Simulation summary

Q: What does DFT (LDA) give for 3C-carborundum (+4.5% (110) biaxial strain)?
A: The V/N is 10.9 Å³/atom.
When unstrained SiC (F-43m) is measured, the volume is 10.35 Å³/atom (diffraction).

Task: estimate the r2SCAN+rVV10 result for RbAlMoI7 in C2/m.
Answer: V/N 39.5 Å³/atom

Task: estimate the PET-MAD-S 1.6 (machine-learned potential) result for ScGaAlN3 in P3m1.
Answer: V/N 9.6 Å³/atom

Task: estimate the DFT-r2SCAN result for BaMn2Al9 in No. 191.
Answer: V/N 18.7 Å³/atom

Q: What does PET-OMAD-S (machine-learned potential) give for K3Sb in P63/mmc?
A: The V/N is 41.7 Å³/atom.
Measurements on it find a volume of 42.02 Å³/atom (diffraction).

Q: What does DFT-PBE give for rock-salt hafnium(IV) carbide?
A: The V/N is 12.6 Å³/atom.

Q: What does PBE+D3(BJ) give for CaAl2Ge2 in No. 164?
A: The V/N is 21.0 Å³/atom.
As measured, CaAl2Ge2 (P-3m1) has a volume of 21.68 Å³/atom (293 K, diffraction).

Q: What does DFT-PBE give for tetragonal lanthanum carbide (at 12 GPa)?
A: The V/N is 15.4 Å³/atom.
When LaC2 (I4/mmm) at ambient pressure is measured, the volume is 16.95 Å³/atom (diffraction).

Task: estimate the DFT-HSE06 result for Nb2Pt3Se8 in Pbam.
Answer: V/N 23.4 Å³/atom

Q: What does r2SCAN+U give for KLa2FeO4 in No. 164?
A: The V/N is 18.5 Å³/atom.

Task: estimate the DFT-PBE result for D022 titanium trialuminide.
Answer: V/N 15.9 Å³/atom

Task: estimate the DFT-PBEsol result for NaLa2FeO6 in R-3.
Answer: V/N 12.1 Å³/atom